Calculated properties

| formula | symmetry | case | functional | remark | result | lab value |
|---|---|---|---|---|---|---|
| TaNi2Ir | Amm2 | - | r2SCAN | - | mean ε2 over 800–2500 nm (interband only, no Drude term) 40 | - |
| Ta2Ga2Al | C2/c | - | r2SCAN | - | resistivity × MFP, worst axis 19.8 ×10⁻¹⁶ Ω m² | - |
| Zr2N | P-3m1 | - | r2SCAN | - | incompressibility 159 GPa | - |
| Li2B6O9F2 | Cc | - | r2SCAN | - | largest longitudinal piezoelectric stress constant 0.36 C m⁻²; maximum thickness-mode electromechanical coupling coefficient k_t² 3.5 %; maximum TSM electromechanical coupling k² 4.3 %; maximum e31,f 0.34 C m⁻² | - |
| EuGa2Te4 | Cccm | - | r2SCAN+rVV10 | - | NN Ga–Te separation 2.62 Å; NN Eu–Te separation 3.40 Å | - |
| Bi2O3F | Pn-3m | - | r2SCAN+rVV10 | - | mass per unit volume 9.41 g/cm³; energy relative to competing phases 221 meV atom⁻¹; cohesive energy of the solid 3.79 eV per atom; DOS at the Fermi level 0.42 per eV per atom | - |
| Zn2GaPN4 | I-4 | point defect N_Zn, site 2a at 0 0 0 | r2SCAN with HSE06 band edges | further charges may be stable | (+/0) thermodynamic transition level above the valence band edge 1.53 eV; (+/0) thermodynamic transition level below the conduction band edge 2.35 eV; (0/-) thermodynamic transition level above the valence band edge 2.67 eV; (0/-) thermodynamic transition level below the conduction band edge 1.21 eV | - |
| Hf3Ru3Ge2Si | P-62m | - | r2SCAN | - | resistivity × MFP, worst axis 54.8 ×10⁻¹⁶ Ω m² | - |
| amorphous O75W25 | - | point defect As_W | HSE06 | this method missed its lab check; a learned potential made the glass; only 3 of 6 sites gave a value | standard deviation over sites of the vertical charge transition level above the VBM, charge -2 to -3 0.46 eV | - |
| SrMgB2O5 | P21/c | point defect V_O, site 4e at 0.15 0.62 0.87 | r2SCAN with HSE06 band edges | - | zero-phonon energy for electron capture at a centre of charge +1 3.40 eV; Franck-Condon shift dFC for capture of an electron by a center of charge +1 1.56 eV; mean phonon energy Eph for capture of an electron by the +1 charge state 88 meV; lower bound on the Huang–Rhys factor S for electron capture in charge state +1 17.8; configuration-coordinate crossing-point barrier for electron capture by the +1 charge state 0.54 eV; PL peak position for radiative electron capture by the +1 charge state 1.84 eV | - |
| Nb2Co5Ir | Amm2 | - | r2SCAN | - | volume dependence of the magnetic moment, ∂ln m/∂ln V 3.39; bulk modulus B 205 GPa | - |
| Ag2SbOF5 | Imm2 | - | WC | doubtful: it includes the strain energy of another functional's geometry | formation energy from the elements -1.5 eV per atom | - |
| sphene (CaTiSiO5) | C2/c | - | r2SCANh | - | formation energy from the elements -3.4 eV per atom | CaTiSiO5 (titanite, P21/c): formation enthalpy -2596.7 kJ/mol (298.15 K) |
| IrGe contact to AlGaN2 (10-10) | - | - | r2SCAN with HSE06 band edges | this method failed its lab check | electron Schottky barrier 1.46 eV; hole Schottky barrier 2.73 eV | - |
| CoPd3 | R-3m | - | OFR2 | - | net magnetic moment μ 0.7 μB per atom | CoPd3 (alloy, Fm-3m): saturation moment per atom 0.85 μB (magnetic induction) |
| Pt3Ag2Cu | P-3m1 | +2% uniaxial strain along [11-20] | PET-MAD-S 1.6 (machine-learned potential) | - | elastic strain energy 3.670 meV atom⁻¹; uniaxial stress (+ tensile, − compressive) 3.653 GPa | - |
| C9H14Br2N4 | P21/m | - | r2SCAN with spin–orbit coupling | - | r2SCAN gap with SOC 3.35 eV | - |
| Ca6Pd5Sn | Immm | - | r2SCAN | - | incompressibility 57 GPa | - |
| SrYCuTe2Se | Cmcm | - | r2SCAN+rVV10 and r2SCAN | - | electron polaron coupling constant α 1.07; electron polaron stabilization energy 24 meV; m*_pol (electron) 0.61 m0; hole polaron coupling constant (Froehlich alpha) 1.03; polaron binding energy Ep (holes) 23 meV; polaron-renormalized hole effective mass 0.53 m0 | - |
| Ca4La4IrRu | I4/mmm | +0.5% biaxial strain in the (001) plane | PBEsol | - | D(E) averaged from about 0.2 eV below to about 0.2 eV above EF 0.881 states/eV per atom; elastic strain energy 0.372 meV atom⁻¹; average in-plane stress (tensile positive) 0.434 GPa | - |
| olivine-type MgAl2S4 | - | p-type carriers | r2SCAN with spin–orbit coupling | - | S at carrier concentration 1e+18 cm⁻³ and T = 600 K 756 μV/K; S at carrier concentration 1e+19 cm⁻³ and T = 600 K 558 μV/K; S at carrier concentration 1e+20 cm⁻³ and T = 600 K 361 μV/K; S at carrier concentration 1e+21 cm⁻³ and T = 600 K 172 μV/K | - |
| Li5TcO5 | C2/m | - | r2SCAN | - | electron effective mass me* at 8° from c 1.1 m0; me* (8° from a*) 3.5 m0; b-axis electron effective mass 6.2 m0 | - |
| CaPdTeO6 | P-31c | at 300 K | r2SCAN | - | a-axis κph within one 100 nm crystallite 11 W m⁻¹ K⁻¹; b-axis lattice thermal conductivity of a single 100 nm grain 11 W m⁻¹ K⁻¹; lattice contribution to the thermal conductivity along c within one grain of size 100 nm 3.4 W m⁻¹ K⁻¹ | - |
| La3Fe3Ga | Cmcm | - | r2SCAN | - | Fermi-level density of states 0.68 per eV per atom | - |